DFT results

| Crystal | Space group | System | Functional | Remark | Result | experiment |
|---|---|---|---|---|---|---|
| Ti3V | Fm-3m | - | r2SCAN meta-GGA | - | saturation magnetization 0.044 T; spin polarisation at the Fermi level -40 % | - |
| TlAtBr2 | #166 | - | r²SCAN shifted to the HSE06 gap with spin–orbit coupling | - | theoretical onset–gap separation (E_onset − E_gap) 0.79 eV; direct absorption onset at α = 10 μm⁻¹ 2.61 eV; direct optical absorption coefficient α at λ = 589 nm 0.00 per μm; ideal solar cell efficiency for a 0.5 μm thick absorber with direct absorption only 7.3 % | - |
| Ba2Mg(PO4)2 | #14 | - | r2SCAN meta-GGA | - | d_NN(P–O) 1.52 angstrom; d_NN(Mg–O) 2.04 angstrom; d_NN(Ba–O) 2.64 angstrom | - |
| yttrium carbodiimide | #12 | magnesium replacing yttrium (MgY) | DD-RSH-CAM | further charges may be stable | ε(1-/0) − E_v 1.31 eV; E_c − ε(1-/0) 3.23 eV | - |
| barium disilicide | #212 | sulfur replacing silicon (SSi), substituted fraction x = 1/32 | GGA-PBEsol | - | ΔE_sub -0.59 eV | - |
| Ag3MnF6 | #14 | - | r²SCAN+U shifted to the HSE06 gap | - | direct absorption onset at α = 1 μm⁻¹ 2.95 eV; theoretical onset–gap separation (E_onset − E_gap) 0.18 eV; direct absorption onset at α = 10 μm⁻¹ 3.65 eV; direct optical absorption coefficient α at λ = 589 nm 0.00 per μm; ideal solar cell efficiency for a 0.5 μm thick absorber with direct absorption only 5.1 % | - |
| VHf2Se6 | #162 | - | r²SCAN+rVV10+SOC | - | magnetic moment per atom 0.13 μ_B/atom | - |
| BiAuOS | C2/m | electrons | r²SCAN with spin–orbit coupling | The undoped crystal's own electrons and holes change the coefficient by 10 μV/K or more up to 10¹⁹ per cm³ at 300 K, up to 10²⁰ at 600 K and up to 10²⁰ at 900 K, and the second set's often at heavier doping and lower temperature too. Those values, of which some even have their sign reversed, hang on the overlap, and on giving electrons and holes the same relaxation time. r2SCAN can close a real gap. HSE06 gives these bands a gap of 0.03 eV | Seebeck coefficient (1e+18 cm⁻³ doping, 600 K) 50 μV K⁻¹; Seebeck coefficient (1e+19 cm⁻³ doping, 600 K) 45 μV K⁻¹; Seebeck coefficient (1e+20 cm⁻³ doping, 600 K) -21 μV K⁻¹ | - |
| alpha-tin monosulfide | - | - | r2SCAN meta-GGA | - | formation energy -0.49 eV/atom | formation enthalpy -100 kJ/mol |
| MoZn7 | Fm-3m | - | the RPA on formation and cohesion (on r²SCAN's orbitals) | - | RPA formation energy -0.04 eV/atom; atomisation energy per atom within the random phase approximation (RPA) 1.80 eV/atom | - |
| Nb2V4Ga3N3 | #15 | - | r2SCAN meta-GGA | - | volume per atom 12.2 Å3/atom | - |
| C10H8N2Se | #2 | - | r²SCAN+rVV10 shifted to the HSE06 gap | - | zero-frequency electronic refractive index 1.89; high-frequency dielectric constant 3.59; refractive index at 589 nm 1.96; static electronic birefringence 0.383; birefringence at 589 nm 0.439; reciprocal dispersive power 18 | - |
| Ca2ScPd3 | #123 | - | r2SCAN meta-GGA | - | plasma frequency ω_p 5.01 eV; v_F,rms 6.15 ×10⁵ m/s; interconnect figure of merit ρλ 13.5 ×10⁻¹⁶ Ω m²; smallest principal plasma frequency 4.96 eV; maximum Drude plasma frequency 5.03 eV; resistivity–mean free path product along the best axis 13.2 ×10⁻¹⁶ Ω m² | - |
| La2Bi7O14 | #1 | - | r2SCAN meta-GGA | - | formation energy -1.76 eV/atom | - |
| Rb2CuAuF6 | #139 | - | r2SCAN meta-GGA | - | magnitude of m_s(Cu) with SOC 0.68 μB; magnitude of m_s(Au) with SOC 0.43 μB | - |
| YPd9In2 | P4/mmm | - | r2SCAN meta-GGA | - | Bader volume averaged over Y sites 13.1 Å3; Bader volume averaged over Pd sites 17.1 Å3; Bader volume averaged over In sites 14.7 Å3 | - |
| Na2B2O4(OH)4·6H2O | #2 | - | r²SCAN+rVV10 | - | elastic shear modulus 12.6 GPa; Young's modulus of elasticity 33.6 GPa; Poisson's ratio σ 0.33; volumetric mass density 1.84 g/cm³; inverse volume compressibility 31.7 GPa; universal anisotropy factor A_U 0.73 | density 1.7 g/cm³ |
| HZO | #7 | silicon–vacancy defect pair (SiHf–VZr), ordered alloy structure | r2SCAN meta-GGA | Si_Hf–v_Zr(0) can rearrange into a lower defect; the host may rearrange around Si_Hf–v_Zr(0); the host may rearrange around Si_Hf–v_Zr(-1); Si_Hf–v_Zr can rearrange into a lower defect | ε(1-/0) − E_v 0.43 eV | - |
| RhIrCu | #129 | - | r2SCAN meta-GGA | - | formation energy 0.00 eV/atom | - |
| AgSc5S8 | F-43m | at 600 K | r2SCAN meta-GGA | - | cutoff frequency for 50% of the phonon heat transport 37 cm^-1; cutoff frequency for 90% of the phonon heat transport 155 cm^-1 | - |
| AuGa/3C-SiC(001) interface | - | - | r²SCAN with HSE06 band edges | this method failed its lab check | electron barrier height 0.33 eV; hole barrier height 1.89 eV | - |
| Ba2MgTe3O12 | #166 | - | r2SCAN meta-GGA | - | Bader volume averaged over Ba sites 28.5 Å3; Bader volume averaged over Mg sites 4.5 Å3; Bader volume averaged over Te sites 8.5 Å3; Bader volume averaged over O sites 14.6 Å3 | - |
| xenon | #194 | - | rVV10 | - | volume per atom 54.3 Å3/atom | - |
| VSnS2Te2 | #156 | - | rVV10 | - | bulk elastic modulus 34 GPa | - |
| CoCuGa2 | #119 | - | HSE06 hybrid DFT | - | wavenumber of the lowest-lying optical phonon at the Brillouin zone centre (negative if imaginary) 108.6 cm^-1 | - |
| C15H11CrNO3 | #2 | - | HSE06 hybrid DFT | - | theoretical minimum direct band gap 3.85 eV; theoretical E_g (with SOC) 3.82 eV | - |
| Ta4C3 | #160 | - | RPBE | −1.46 eV on another face | ΔE_ads(OH) at the RPBE level -1.732 eV | - |
| Tb4Ir7Ge6 | #229 | - | r2SCAN meta-GGA | - | small-sphere absorption in water over the 400–700 nm range 8.2 μm²/μm³; small-sphere absorption in water over the 700–1350 nm range 2.6 μm²/μm³ | - |
| Ca2Co3Rh2B4 | #69 | - | r2SCAN meta-GGA | - | main component V_zz of the EFG tensor at B 0.76 ×10²¹ V/m²; B-site field-gradient asymmetry parameter 0.68; B quadrupolar coupling constant C_Q (absolute value) 0.750 MHz; highest pure quadrupole resonance frequency of boron 0.403 MHz | - |
| Ba2P2TeO9 | P-1 | Te on Ba's site, site 2i at 0.37 0.81 0.42, in the growth that favours it most | r²SCAN with HSE06 band edges | - | formation energy with the Fermi level at midgap 1.58 eV | - |
| Ag2MnSnSe4 | #121 | in the Ag2CdSnSe4 lattice | SevenNet-l3i5 (machine-learned potential) | without LO-TO splitting | top zone-centre optical mode 193 cm^-1 | - |
| PbMg(BO3)2 | R-3 | - | HSE06 hybrid DFT | - | theoretical minimum direct band gap 3.84 eV; theoretical E_g (with SOC) 3.60 eV | - |